First-principles data

r2SCAN+U gives cubic Cu$_3$AgO$_2$ (space group I4$_1$32) a modulus of elasticity in shear of 3 GPa and a Young's modulus (Y) of 10 GPa.

r2SCAN gives hexagonal NiY$_7$B$_{13}$ (space group P-6) a modulus of elasticity in shear of 113 GPa and a Young's modulus (Y) of 272 GPa.

r2SCAN+rVV10 predicts that hexagonal Nb$_5$Ge$_3$C (space group P6$_3$/mcm) has a modulus of elasticity in shear of 116 GPa and a Young's modulus (Y) of 291 GPa.

r2SCAN gives LaNi2Si2 (space group I4/mmm) a modulus of elasticity in shear of 64.1 GPa, a Young's modulus (Y) of 164 GPa, a Poisson's ratio ν of 0.28, a density of 6.37 g/cm3, a bulk modulus under hydrostatic loading of 123 GPa and an A^U of 0.35.

r2SCAN+rVV10 predicts that monoclinic AuRbBr$_3$ (space group C2/m) has a modulus of elasticity in shear of 5.9 GPa, a Young's modulus (Y) of 15.9 GPa, a Poisson's ratio ν of 0.35, a density of 5.35 g/cm3, a bulk modulus under hydrostatic loading of 17.7 GPa and an A^U of 4.4.

r2SCAN+U predicts that YCu3Cr4O12 (space group Im-3) has a modulus of elasticity in shear of 114 GPa and a Young's modulus (Y) of 295 GPa.

r2SCAN+rVV10 gives monoclinic SnTeSe (space group C2/m) a modulus of elasticity in shear of 15.3 GPa, a Young's modulus (Y) of 39.0 GPa, a Poisson's ratio ν of 0.28, a density of 6.09 g/cm3, a bulk modulus under hydrostatic loading of 22.7 GPa and an A^U of 3.4.

PBEsol predicts that Ti2NbSi (space group P42/n) has a modulus of elasticity in shear of 62 GPa and a Young's modulus (Y) of 164 GPa.

r2SCAN gives tetragonal W$_6$VTa (space group P4/mmm) a modulus of elasticity in shear of 128 GPa, a Young's modulus (Y) of 334 GPa, a Poisson's ratio ν of 0.31, a density of 17.6 g/cm3, a bulk modulus under hydrostatic loading of 291 GPa and an A^U of 0.09.

r2SCAN predicts that Ni9InSb2 (space group P4/mmm) has a modulus of elasticity in shear of 84.9 GPa, a Young's modulus (Y) of 221 GPa, a Poisson's ratio ν of 0.30, a density of 9.77 g/cm3, a bulk modulus under hydrostatic loading of 184 GPa and an A^U of 0.14.

r2SCAN predicts that Pr2CuO4 (space group Cmce) has a modulus of elasticity in shear of 65.3 GPa, a Young's modulus (Y) of 170 GPa, a Poisson's ratio ν of 0.30, a density of 7.30 g/cm3, a bulk modulus under hydrostatic loading of 138 GPa and an A^U of 0.62. Experimentally, Pr2CuO4 (I4/mmm) has a bulk modulus of 165 GPa (powder, 30 K, X-ray diffraction under pressure).

r2SCAN+rVV10 predicts that tetragonal Cs$_3$As$_6$P (space group P4$_1$) has a modulus of elasticity in shear of 5 GPa and a Young's modulus (Y) of 14 GPa.

r2SCAN gives triclinic Gd$_{16}$Si$_7$O$_{40}$As (space group P1) a modulus of elasticity in shear of 57 GPa and a Young's modulus (Y) of 150 GPa.

r2SCAN+rVV10 predicts that orthorhombic Sn$_2$BiTe$_3$ (space group Immm) has a modulus of elasticity in shear of 13.9 GPa, a Young's modulus (Y) of 38.0 GPa, a Poisson's ratio ν of 0.37, a density of 7.17 g/cm3, a bulk modulus under hydrostatic loading of 47.6 GPa and an A^U of 22.

r2SCAN gives tetragonal Cd$_2$FeTi$_2$ (space group I4/mmm) a modulus of elasticity in shear of 38 GPa and a Young's modulus (Y) of 100 GPa.

r2SCAN gives YMnRh2 (space group Fm-3m) a modulus of elasticity in shear of 53.7 GPa, a Young's modulus (Y) of 142 GPa, a Poisson's ratio ν of 0.32, a density of 8.58 g/cm3, a bulk modulus under hydrostatic loading of 135 GPa and an A^U of 0.01.

r2SCAN+U predicts that monoclinic Mn$_8$Bi$_3$LaO$_{20}$ (space group Pm) has a modulus of elasticity in shear of 72.9 GPa, a Young's modulus (Y) of 188 GPa, a Poisson's ratio ν of 0.29, a density of 6.73 g/cm3, a bulk modulus under hydrostatic loading of 141 GPa and an A^U of 0.36.

r2SCAN+rVV10 predicts that C2H9N4O4P (space group Cc) has a modulus of elasticity in shear of 8.1 GPa, a Young's modulus (Y) of 21.2 GPa, a Poisson's ratio ν of 0.31, a density of 1.75 g/cm3, a bulk modulus under hydrostatic loading of 16.6 GPa and an A^U of 1.2.

r2SCAN+rVV10 gives monoclinic ClO$_2$BF$_4$ (space group Cc) a modulus of elasticity in shear of 11.4 GPa, a Young's modulus (Y) of 28.6 GPa, a Poisson's ratio ν of 0.25, a density of 2.57 g/cm3, a bulk modulus under hydrostatic loading of 17.9 GPa and an A^U of 1.2.

r2SCAN gives Sc3RuZn2 (space group P4/mmm) a modulus of elasticity in shear of 53.0 GPa, a Young's modulus (Y) of 135 GPa, a Poisson's ratio ν of 0.27, a density of 5.70 g/cm3, a bulk modulus under hydrostatic loading of 97.3 GPa and an A^U of 0.35.

r2SCAN predicts that tetragonal GaRh$_2$SrSi (space group P4/nmm) has a modulus of elasticity in shear of 49.3 GPa, a Young's modulus (Y) of 130 GPa, a Poisson's ratio ν of 0.32, a density of 7.20 g/cm3, a bulk modulus under hydrostatic loading of 124 GPa and an A^U of 0.20.

r2SCAN+rVV10 gives monoclinic GaY$_5$Te$_5$ (space group C2/m) a modulus of elasticity in shear of 32.6 GPa, a Young's modulus (Y) of 80.4 GPa, a Poisson's ratio ν of 0.24, a density of 5.62 g/cm3, a bulk modulus under hydrostatic loading of 50.2 GPa and an A^U of 0.96.